DFT results

| crystal | space group | case | method | result | measured |
|---|---|---|---|---|---|
| IrCu | C2/m | (100) surface, 4.3 Å film | DFT-LDA | work function 5.58 eV | - |
| BiAl2Se4 | P4/nnc | - | r2SCAN+rVV10 | shear modulus 21 GPa; Young's modulus 50 GPa | - |
| Rb2WCl6 | C2/m | - | r2SCAN+U+rVV10 | volume 27.2 Å³ per atom | Rb2WCl6 (Fm-3m): volume 27.42 Å³/atom (293 K, diffraction) |
| Co2PtSi2 | - | (100) slab, ca. 13 Å thick, in the ordered crystal's own setting, outermost Co sites occupied by Ir | rev-vdW-DF2 | work function 5.12 eV | - |